Simulation summary

orthorhombic Ba4CuZn3 (Pmm2) was studied in r²SCAN, where its cell volume per atom equals 34.1 Å³/atom.
rhombohedral ScTi2B2N2 (R-3m) was studied in r²SCAN, where its cell volume per atom equals 9.5 Å³/atom.
Within GGA-PBEsol, SrPbSn2O6 (I-42m) (+3% biaxial strain in the (100) plane) is found to have a cell volume per atom of 13.8 Å³/atom.
Within r2SCAN+U+rVV10, rhombohedral K2InVI6 (R3) is found to have a cell volume per atom of 38.8 Å³/atom.
Within r²SCAN, monoclinic Zr2MoCN (C2) is found to have a cell volume per atom of 13.6 Å³/atom.
Within GGA-PBEsol, B19 TiPt (Pmma) is found to have a cell volume per atom of 15.1 Å³/atom. When TiPt (Pm-3m) is measured, the volume is 16.26 Å³/atom (diffraction).
monoclinic GeTiO4 (Cc) (-1% biaxial strain in the (100) plane) was studied in r²SCAN, where its cell volume per atom equals 20.0 Å³/atom.
Within AM05, InSbO3 (R3m) (at 1.5 GPa) is found to have a cell volume per atom of 15.5 Å³/atom.
Within r2SCAN+rVV10, monoclinic Au3Co2NiO6 (C2/m) (remark: not the ground state) is found to have a cell volume per atom of 11.0 Å³/atom.
hexagonal CoPtNi6 (P-6m2) was studied in HISS, where its cell volume per atom equals 12.7 Å³/atom.
Within GGA-PBEsol, rhombohedral Gd6TaO12 (R-3) is found to have a cell volume per atom of 13.8 Å³/atom.
Pb2CdSnTe4 (P4/mmm) (P4mm order with 57% unlike pairs) was studied in r²SCAN, where its cell volume per atom equals 32.7 Å³/atom.